DFT results

DFT (r2SCAN) gives YPd2In (P63/mmc) a reflectance dip wavelength of 420 nm and a reflectivity at the bottom of the spectral dip of 37 %.
r2SCAN+rVV10 predicts that C4H10CuIN2 (C2/m) has an effective mass of holes in the b direction of 1.7 m₀ and a hole effective mass at 17 degrees from the direction perpendicular to the ab plane of 2.6 m₀.
r2SCAN + spin-orbit coupling predicts that Co3 Pt4 V2 (C2/m) has a spin magnetisation of 0.39 T.
DFT (r2SCAN) predicts that Sr2Pt2Sn (C2/c) has a Sr 4d PDOS at EF (states/eV/Sr atom) of 0.40, a Pt 5d PDOS at EF (states/eV/Pt atom) of 0.31, a Sn 5s PDOS at EF (states/eV/Sn atom) of 0.032 and a Sn 5p PDOS at EF (states/eV/Sn atom) of 0.73.
DFT (r2SCAN) gives Ag2 Si4 Sr3 (C2/m) an electric field gradient Vzz at Ag of 14.0 ×10²¹ V/m² and a quadrupole asymmetry parameter for silver of 0.54.
Experiment gives Ge1 In2 Na2 Se6 (Cc) a band gap of 2.47 eV (powder, UV-vis-NIR diffuse reflectance). G0W0 from r2SCAN, plus r2SCAN's shift by spin-orbit coupling predicts that Ge1 In2 Na2 Se6 (Cc) (geometry optimized at the r²SCAN+rVV10 level) has a calculated minimum direct energy gap of 2.94 eV.
DFT (r2SCAN) gives La2GaSi (Amm2) a net magnetization of 0.25 μB/atom.
PET-MAD-S 1.6 (machine-learned potential) predicts that PtAg5 (P-6m2) has a G_VRH of 35.90 GPa, an isotropic Young's modulus in the Voigt–Reuss–Hill (VRH) scheme of 96.81 GPa, a relative total energy (P-62m phase taken as zero) of -3.29 meV atom⁻¹, a Poisson's ratio (Voigt–Reuss–Hill average) of 0.348, a longitudinal wave velocity of the polycrystalline aggregate of 3.586 km s⁻¹ and a polycrystalline shear wave velocity of 1.730 km s⁻¹.
r2SCAN+rVV10 predicts that Br3 Eu2 Sb1 Sr1 (P4/mmm) has a magnitude of the Eu quadrupole coupling constant of 438 MHz, a highest Eu NQR frequency of 131 MHz, an electric field gradient Vzz at Sb of 0.72 ×10²¹ V/m², a quadrupole asymmetry parameter for antimony of 0.00, a magnitude of the Sb quadrupole coupling constant of 9.40 MHz and a highest Sb NQR frequency of 2.82 MHz.
r2SCAN+rVV10 predicts that Cs3Pa2Se5F2 (I4/mmm) has a net magnetization of 0.00 μB/atom.
DFT (r2SCAN) gives Rh1 Sc2 (I4/mcm) an imaginary part of the dielectric constant due to interband transitions at 3 eV of 13 and an imaginary part of the dielectric constant due to interband transitions at 5 eV of 7.9.
r2SCAN+rVV10 gives C15H10ClNO2 (P-1) an electron effective mass along a direction 13° from [1−10] of 3.1 m₀ and an electron effective mass along a direction 15° from [110] of 7.8 m₀.
DFT (r2SCAN) gives Co1 Mn1 N2 (I-42d) (remark: metallic, and in good metals electrons carry most of the heat) a bulk-to-shear modulus ratio of 2.91, a longitudinal sound velocity of 6.57 km s⁻¹, a transverse sound velocity of 3.19 km s⁻¹, an average acoustic velocity of 3.59 km s⁻¹, a θD of 491 K and a theoretical minimum κL of 1.5 W m-1 K-1.
hybrid DFT (HSE06) gives C9H5ClN2O2 (P-1) a calculated minimum direct energy gap of 3.40 eV and a calculated band gap with SOC of 3.40 eV.
r2SCAN + spin-orbit coupling gives electrons in TaMnFeGe (F-43m) (remark: The undoped crystal's own electrons and holes change the coefficient by 10 μV/K or more up to 10¹⁹ per cm³ at 600 K and up to 10²⁰ at 900 K, and the second set's often at heavier doping and lower temperature too. Those values, of which some even have their sign reversed, hang on the gap, and on giving electrons and holes the same relaxation time. HSE06 gives these bands a gap of 1.21 eV) a peak τ-scaled power factor σS²/τ at 300 K of 18 ×10¹⁰ W/(m K² s), a peak τ-scaled power factor σS²/τ at 600 K of 52 ×10¹⁰ W/(m K² s) and a peak τ-scaled power factor σS²/τ at 900 K of 70 ×10¹⁰ W/(m K² s).
r2SCAN+rVV10 predicts that Br1 I1 In1 Rb1 (P4/mmm) has a magnitude of the In quadrupole coupling constant of 89.2 MHz, a highest In NQR frequency of 14.9 MHz, an electric field gradient Vzz at I of 13.8 ×10²¹ V/m², a quadrupole asymmetry parameter for iodine of 0.00, a magnitude of the I quadrupole coupling constant of 230 MHz and a highest I NQR frequency of 69.1 MHz.
DFT (PBEsol) gives Hf1 In2 Mg1 O6 (R3) (-3% strain applied along the [11-20] axis) a lowest q = 0 optical phonon frequency ν_opt (minus sign if imaginary) of 118.1 cm^-1.
DFT (r2SCAN) gives Cu1 Mg1 Pd2 (Fm-3m) a V/N of 14.2 Å³/atom.
r2SCAN+rVV10 and r2SCAN predicts that Cu2 Rb1 Ta1 Te4 (Ama2) (remark: signs depend on the cell's orientation) has a d15 of 9.3 pC/N, a d24 of 3.3 pC/N, a d31 of -0.8 pC/N, a d32 of 0.2 pC/N and a d33 of 1.7 pC/N.
DFT (r2SCAN) predicts that Co1 Ru1 Sc1 Zr1 (F-43m) has a minimum scandium–cobalt bond distance d_min of 2.77 Å, a minimum scandium–ruthenium bond distance d_min of 2.77 Å and a minimum zirconium–cobalt bond distance d_min of 2.77 Å.
r2SCAN+rVV10 predicts that As1 S2 Te3 Y6 (C2/m) has an Y 4d PDOS at EF (states/eV/Y atom) of 0.53, an As 4s PDOS at EF (states/eV/As atom) of 0.004, an As 4p PDOS at EF (states/eV/As atom) of 0.056, a Te 5s PDOS at EF (states/eV/Te atom) of 0.005, a Te 5p PDOS at EF (states/eV/Te atom) of 0.068 and a S 3p PDOS at EF (states/eV/S atom) of 0.036.
DFT (r2SCAN) gives B4 Ni4 Zr1 (P4_2/nmc) a bare intraband plasma frequency ħω_p of 4.02 eV, a minimum unscreened plasma energy over polarizations of 3.58 eV, an energy of the lowest plasmon mode of 20.74 eV, a plasmonic quality factor −ε1/ε2 at 633 nm of 0.03, a total solar absorptance of an opaque surface of 44 % and a T_lum (film thickness 10 nm) of 27 %.
DFT (r2SCAN) predicts that RbLiGa2H8 (R-3) has an effective hole mass parallel to the ab plane of 2.0 m₀ and a hole effective mass along c of 1.5 m₀.
r2SCAN+rVV10 predicts that Ge1 N1 O2 Sc1 (Imma) has an effective mass of electrons of 0.90 m₀.